MgBeC4 (P4_2/nnm) was studied in r2SCAN meta-GGA, where its calculated electronic band gap equals 3.87 eV.
Within DFT-LDA, zincblende InP (at 1.5 GPa) is found to have a volume of 24.2 Å³ per atom. Measurements on InP (F-43m) at ambient pressure find a volume of 25.27 Å³/atom (diffraction).
Within DFT-LDA, a (111) slab of beta-MgPd3 (9.0 Å film) (remark: doubtful: it includes the strain energy of another functional's geometry) is found to have a surface energy of 1.61 J m⁻².
Y4Te3S4 (C2/m) was studied in r2SCAN meta-GGA, where its calculated electronic band gap equals 1.22 eV.
KTl2AlF6 (Fm-3m) was studied in r2SCAN meta-GGA, where its volume equals 16.2 Å³ per atom.
Within derived from a calculation of effective masses (r2SCAN on HSE06+D3's structure, without spin-orbit coupling), Bi2S2ICl (Pmm2) is found to have a r²SCAN mean in-plane hole mass of 0.67 m_e.
Within the Wannier-Mott model (on r2SCAN's masses and permittivity), NaMgAs (P4/nmm) is found to have an effective Bohr radius of the Mott-Wannier exciton of 31.2 angstrom and an exciton binding energy in the hydrogenic Wannier model of 0.035 eV.
OsO2 (P42/mnm) (at 5 GPa) was studied in DFT (PBEsol), where its ab-plane electron-phonon resistivity at room temperature equals 27.05 micro-ohm cm, its 300 K lattice-scattering resistivity along c equals 31.55 micro-ohm cm, its λep equals 0.488 and its electron MFP at room temperature equals 7.022 nm. In the lab, OsO2 (P42/mnm) at ambient pressure shows a resistivity of 16 μΩ cm (single crystal, 295 K) and a resistivity of 60 μΩ cm (single crystal, 300 K, approximate value).
MnRu2P (Fm-3m) was studied in r2SCAN meta-GGA, where its calculated electronic band gap equals 0.00 eV.
KAgO2 (Pmmm) was studied in r2SCAN meta-GGA, where its ρ_calc equals 4.74 g/cm3, its energy relative to competing phases equals -46 meV atom⁻¹ and its cohesive energy of the solid equals 3.13 eV per atom.
Within r2SCAN meta-GGA, Zn4TeBr6 (F-43m) is found to have a calculated electronic band gap of 3.39 eV.
Within PET-OMat-S+D3(BJ) (machine-learned potential), zinc-blende CdTe (F-43m) (+1% biaxial strain in the (001) plane) is found to have a volume of 34.9 Å³ per atom. When unstrained CdTe (F-43m) is measured, the volume is 34.01 Å³/atom (diffraction).
Pd3Sb (Cmcm) (no spin) was studied in r2SCAN meta-GGA, where its ρ_calc equals 11.14 g/cm3 and its Fermi-level density of states equals 0.524 per eV per atom.
Within r2SCAN meta-GGA, double perovskite Sr2ScTaO6 (P2_1/c) is found to have a formation enthalpy of -3.50 eV per atom.
Within HSE06 hybrid DFT, CsRb3O2 (R-3m) is found to have a calculated electronic band gap of 1.18 eV.
Within r2SCAN meta-GGA, BaS3 (P-421m) is found to have a minimum direct band gap in r2SCAN (starting point of the model) of 1.78 eV. In experiments on BaS3 (P-421m), the optical gap is 2.6 eV (give or take 0.1, at room temperature, from a Tauc plot of transmittance, on a polycrystalline film).
LaRuPtSi2 (I-4m2) was studied in r2SCAN meta-GGA, where its net magnetization equals 0.00 Bohr magnetons per atom.
Within r2SCAN meta-GGA, MgZnAl (P-62m) is found to have a ρ_calc of 3.72 g/cm3, a cohesive energy of the solid of 2.26 eV per atom and a Fermi-level density of states of 0.289 per eV per atom.
Within r2SCAN meta-GGA, Au4Al (P213) is found to have a ρ_calc of 15.93 g/cm3, an energy relative to competing phases of -12 meV atom⁻¹, a cohesive energy of the solid of 3.67 eV per atom and a Fermi-level density of states of 0.28 per eV per atom. When Au4Al (cubic) is measured, the density is 16.38 g/cm³ (X-ray density from lattice constant).
Within vdW-DF-cx, KBaSCl (R3m) is found to have a ρ_calc of 3.13 g/cm3 and an energy relative to competing phases of 77 meV atom⁻¹.
AgCoF5 (C2/c) was studied in r2SCAN meta-GGA, where its ρ_calc equals 4.53 g/cm3, its energy relative to competing phases equals -5 meV atom⁻¹ and its cohesive energy of the solid equals 3.52 eV per atom.
Within DFT (PBEsol), Ga2AlN3 (I-4m2) (-0.5% biaxial strain in the (001) plane) is found to have an isotropic shear modulus μ (Hill approximation) of 109.3 GPa, a Young's modulus (Voigt–Reuss–Hill average) of 276.9 GPa, an elastic stiffness c11 of 382.4 GPa, an elastic stiffness c12 of 57.23 GPa and an elastic stiffness c13 of 154.8 GPa.
Within GW (G₀W₀@PBE), MoSSe (P-6m2) (-2.4% biaxial strain in the (0001) plane, other dimensions held) (remark: doubtful) is found to have a calculated smallest valence-to-conduction band gap at the same k-point of 1.570 eV.
Within DFT (PBEsol), Li3BaHg2 (P6/mmm) (wavelength: 555, thickness: 10) is found to have a redness (a*) of 4, a colour coordinate b* of 4, a CIELAB chroma of 6, a solar absorptance of a flat surface of 25 %, a light transmittance τv of a layer of thickness 10 nm under daylight illumination of 47 % and an energy width of the hyperbolic regime of 0.00 eV.